[DFT-HSE06] monoclinic barium bismuthate [C2/m], at 12 GPa: mean atomic volume = 15 Å3/atom [observed: BaBiO3 (C2/m) at ambient pressure: volume = 16.51 Å³/atom (diffraction)]